Experimental results

## MnGaPt (P63/mmc, Z = 2, diffraction)
Measured results
cell volume: 90 Å³

## Mn7As4Cl2O16 (Pbca, 116 atoms per cell, 293 K, diffraction)
Measured results
cell volume: 1590 Å³

## Cu2AlHf (L2_1 (Heusler), Fm-3m, Z = 4)
Measured results
cell volume: 235 Å³

## Lu4Ir7Ge6 (U4Re7Si6 type, Im-3m, Z = 2)
Measured results
cell volume: 563 Å³

## Zr3Zn2 (P42/mnm, 20 atoms per cell, single crystal, X-ray diffraction)
Measured results
cell volume: 406 Å³

## Al2Lu3 (P42/mnm, Z = 4)
Measured results
cell volume: 477 Å³

## TbCo2Si2 (I4/mmm, 10 atoms per cell, polycrystal, neutron powder diffraction)
Measured results
cell volume: 147 Å³

## KNiCl3 (hexagonal, P63cm, Z = 6)
Measured results
cell volume: 714 Å³

## Li3AuS2 (Ibam, 24 atoms per cell, 153 K, diffraction)
Measured results
cell volume: 409 Å³

## Yb2Fe3Si5 (Sc2Fe3Si5 type, P4/mnc, Z = 4)
Measured results
cell volume: 578 Å³

## Fe5PB2 (Cr5B3 type, I4/mcm, Z = 4, X-ray diffraction)
Measured results
cell volume: 310 Å³

## NaHf2CuSe5 (Cmcm, 36 atoms per cell, diffraction)
Measured results
cell volume: 831 Å³